Calculations on rhombohedral Ba₂NiSbO₆ (R3̄m) with r²SCAN yield a calculated direct gap Eg^dir of 1.21 eV.

Calculations on orthorhombic TlLaZnSe₃ (Cmcm) with HSE06 yield a calculated direct gap Eg^dir of 2.57 eV, a calculated fundamental gap including spin–orbit effects of 2.46 eV and a calculated lowest direct bandgap including spin-orbit interaction of 2.48 eV.

With HSE06, we obtain for monoclinic LiAg₂F₆ (C2/c) a calculated direct gap Eg^dir of 1.19 eV.

With CAM-B3LYP, we obtain for cubic AgSbO₃ (Fd3̄m) (structure relaxed at the r²SCAN level) a calculated direct gap Eg^dir of 5.21 eV. In the lab, it shows a band gap of 2.3 eV (powder, spectroscopic ellipsometry).

Calculations on rhombohedral Li₄SrSb₂ (R3̄m) with HSE06 yield a calculated direct gap Eg^dir of 2.07 eV, a calculated fundamental gap including spin–orbit effects of 0.96 eV and a calculated lowest direct bandgap including spin-orbit interaction of 1.85 eV.

With HSE06, we obtain for rhombohedral Rb₂KAg₃Bi₂ (R3̄m) a calculated direct gap Eg^dir of 1.79 eV, a calculated fundamental gap including spin–orbit effects of 1.25 eV and a calculated lowest direct bandgap including spin-orbit interaction of 1.45 eV.

With GW (G0W0 from r2SCAN), we obtain for trigonal CaNi₂F₆ (P3̄1m) a calculated direct gap Eg^dir of 7.62 eV, a calculated fundamental gap including spin–orbit effects of 7.37 eV, a separation of the spin-resolved valence band edges Ev↑ and Ev↓ of 0.58 eV, a separation of the spin-resolved conduction band edges Ec↑ and Ec↓ of 0.21 eV, a spectral weight of the quasiparticle peak at the VBM of 0.75 and a renormalisation factor Z at the conduction-band minimum of 0.87.

With r2SCAN+rVV10, we obtain for monoclinic Bi₃InTe₆ (C2/m) a calculated direct gap Eg^dir of 0.70 eV.

Calculations on monoclinic Fr₂Ga₂As₂Se (C2/m) with HSE06 yield a calculated direct gap Eg^dir of 1.30 eV, a calculated fundamental gap including spin–orbit effects of 0.97 eV and a calculated lowest direct bandgap including spin-orbit interaction of 1.21 eV.

Calculations on monoclinic Ca₂V(PO₄)(P₂O₇) (P2₁/c) with HSE06 yield a calculated direct gap Eg^dir of 3.44 eV.